First-principles data

Within rev-vdW-DF2, 2H-TaS$_2$ is found to have a lowest ω$_{opt}$(Γ) (< 0 if imaginary) of 26.06 cm-1. Within DFT-r2SCAN, rhombohedral LiH (R3m) (biaxially strained by -4.5% in the (0001) plane) is found to have a lowest ω$_{opt}$(Γ) (< 0 if imaginary) of 242.3 cm-1, an average high-frequency dielectric constant of 3.842, a directionally averaged long-wavelength refractive index of 1.960 and a birefringence (n$_e$ − n$_o$) of 0.035. In the lab, unstrained LiH (Fm-3m) shows an electronic permittivity of 3.6 (table mostly at 300 K) and a refractive index of 1.9 (prism indices at 436-589 nm extrapolated to infinite wavelength). Within PET-OMat-S (machine-learned potential), TiRh4Zn2Ga (P4/mmm) is found to have a lowest ω$_{opt}$(Γ) (< 0 if imaginary) of 109.1 cm-1. Within DFT-PBEsol, Li2YInSeS3 (Pm) is found to have a lowest ω$_{opt}$(Γ) (< 0 if imaginary) of 63.42 cm-1. Within PET-OMAD-S (machine-learned potential), Rb2TeO3 (P321) (+1.5% biaxial strain in the (0001) plane, other dimensions held) is found to have a lowest ω$_{opt}$(Γ) (< 0 if imaginary) of 47.01 cm-1. Within DFT-r2SCAN, tetragonal Mo$_3$Ta$_2$ (I4/mmm) is found to have a lowest ω$_{opt}$(Γ) (< 0 if imaginary) of 89.61 cm-1, a phonon-induced electrical resistivity parallel to the basal plane at 300 K of 5.250 micro-ohm cm, a phonon resistivity ρ$_{ph}$ parallel to c at T = 300 K of 6.700 micro-ohm cm, a total EPC strength λ of 0.296 and an electron mean free path at 300 K of 15.94 nm. As measured, Mo0.6Ta0.4 (alloy, Im-3m) has a resistivity of 21.2 μΩ cm (273 K, dc four-probe). Within DFT-PBEsol, tetragonal Pt$_6$MoMg (P4/mmm) is found to have a lowest ω$_{opt}$(Γ) (< 0 if imaginary) of 94.49 cm-1, a phonon-induced electrical resistivity parallel to the basal plane at 300 K of 21.11 micro-ohm cm, a phonon resistivity ρ$_{ph}$ parallel to c at T = 300 K of 52.55 micro-ohm cm, a total EPC strength λ of 0.265 and an electron mean free path at 300 K of 6.446 nm. rhombohedral Ga$_2$In$_5$P$_5$As$_2$ (R3m) (at 2 gigapascals) was studied in DFT-r2SCAN, where its lowest ω$_{opt}$(Γ) (< 0 if imaginary) equals 30.51 cm-1. rhombohedral BiNaS$_2$ (R$\bar{3}$m) was studied in DFT-PBEsol, where its lowest ω$_{opt}$(Γ) (< 0 if imaginary) equals -75.10 cm-1, its average high-frequency dielectric constant equals 7.485, its directionally averaged long-wavelength refractive index equals 2.736 and its birefringence (n$_e$ − n$_o$) equals -0.926. Within rVV10, trigonal PtVTe$_4$ (P$\bar{3}$m1) is found to have a lowest ω$_{opt}$(Γ) (< 0 if imaginary) of 28.55 cm-1. Cd4Zn2STe5 (P3m1) was studied in Stillinger-Weber (force field), where its lowest ω$_{opt}$(Γ) (< 0 if imaginary) equals 26.73 cm-1. Within rVV10, beta-InSe (P6$_3$/mmc) (under uniaxial strain of -2% in the [0001] direction) is found to have a lowest ω$_{opt}$(Γ) (< 0 if imaginary) of 19.33 cm-1. Within PET-MAD-S 1.6 (machine-learned potential), CaScZn4 (Pmmm) (-2% biaxial strain in the (001) plane) is found to have a lowest ω$_{opt}$(Γ) (< 0 if imaginary) of 91.78 cm-1. Within r²SCAN+rVV10, rhombohedral Ge$_2$BiSbSe$_5$ (R3m) is found to have a lowest ω$_{opt}$(Γ) (< 0 if imaginary) of 27.22 cm-1. Within N12, tetragonal In$_4$AsPBi$_2$ (I$\bar{4}$) (biaxially strained by +1.5% in the (001) plane) is found to have a lowest ω$_{opt}$(Γ) (< 0 if imaginary) of 35.41 cm-1. tetragonal PbSnHf$_4$As$_6$ (I$\bar{4}$2m) (biaxially strained by +0.8% in the (100) plane) was studied in DFT-r2SCAN, where its lowest ω$_{opt}$(Γ) (< 0 if imaginary) equals 12.82 cm-1. rhombohedral GaBiF$_6$ (R$\bar{3}$) was studied in DFT-r2SCAN (remark: doubtful: it relaxed to a cell whose proportions differ from the given one's by over 8%), where its lowest ω$_{opt}$(Γ) (< 0 if imaginary) equals 107.8 cm-1. Within DFT-r2SCAN, tetragonal Pt$_5$TiP (P4/mmm) is found to have a lowest ω$_{opt}$(Γ) (< 0 if imaginary) of 69.18 cm-1. Within PET-MAD-S 1.6 (machine-learned potential), Pb4GeSn3 (Amm2) (-2.4% biaxial strain in the (010) plane) is found to have a lowest ω$_{opt}$(Γ) (< 0 if imaginary) of 16.87 cm-1. trigonal FeBaSbO$_6$ (P312) was studied in SevenNet-0 (machine-learned potential), where its lowest ω$_{opt}$(Γ) (< 0 if imaginary) equals 81.13 cm-1. Within rVV10, orthorhombic SnTe (Pnma) (at 4 gigapascals) is found to have a lowest ω$_{opt}$(Γ) (< 0 if imaginary) of 23.42 cm-1. monoclinic C$_2$H$_3$N (P2$_1$/c) (at 6 gigapascals) was studied in rVV10, where its lowest ω$_{opt}$(Γ) (< 0 if imaginary) equals 99.05 cm-1. Within DFT-PBEsol, orthorhombic GaZn$_2$AgBa (Imm2) (at 2 gigapascals) is found to have a lowest ω$_{opt}$(Γ) (< 0 if imaginary) of 36.47 cm-1. tetragonal K$_3$CsTe$_2$ (P$\bar{4}$m2) was studied in DFT-PBEsol, where its lowest ω$_{opt}$(Γ) (< 0 if imaginary) equals 44.90 cm-1, its average high-frequency dielectric constant equals 3.596, its directionally averaged long-wavelength refractive index equals 1.896 and its birefringence (n$_e$ − n$_o$) equals 0.005. Within SOGGA11, tetragonal Pd$_2$PtMg (P4/mmm) is found to have a lowest ω$_{opt}$(Γ) (< 0 if imaginary) of 117.3 cm-1. hexagonal CaMg$_2$BN$_3$ (P6$_3$/mmc) (biaxially strained by -1% in the (0001) plane) was studied in DFT-HSE06, where its lowest ω$_{opt}$(Γ) (< 0 if imaginary) equals 49.10 cm-1. Within PBEsol0+SOC, tetragonal Cd$_2$RbCsP$_2$ (P4mm) ((001)-plane biaxial strain: +1.6%, cell clamped out of plane) is found to have a lowest ω$_{opt}$(Γ) (< 0 if imaginary) of 61.44 cm-1. Within DFT-PBEsol, orthorhombic InZnY$_2$ (Amm2) is found to have a lowest ω$_{opt}$(Γ) (< 0 if imaginary) of 93.51 cm-1. Within MACE-MPA-0 (machine-learned potential), monoclinic Bi$_2$Sr$_2$O$_2$S$_3$ (C2/m) is found to have a lowest ω$_{opt}$(Γ) (< 0 if imaginary) of 48.33 cm-1. Within DFT-r2SCAN, Sn3GeSi (R3m) (+5.4% shear strain between [1-100] and [0001]) is found to have a lowest ω$_{opt}$(Γ) (< 0 if imaginary) of 30.14 cm-1. orthorhombic Al$_3$InP$_4$ (Amm2) was studied in DFT-PBEsol, where its lowest ω$_{opt}$(Γ) (< 0 if imaginary) equals 63.53 cm-1, its direction-averaged lattice contribution to the thermal conductivity at 300 K equals 30.21 W/(m·K) and its lattice thermal conductivity (κ$_{xx}$ + κ$_{yy}$ + κ$_{zz}$)/3 at 300 K with one isotope per element equals 30.27 W/(m·K). Within GAM, rhombohedral BiCa$_2$IO$_6$ (R3) is found to have a lowest ω$_{opt}$(Γ) (< 0 if imaginary) of 93.42 cm-1, an average high-frequency dielectric constant of 4.681 and a directionally averaged long-wavelength refractive index of 2.164.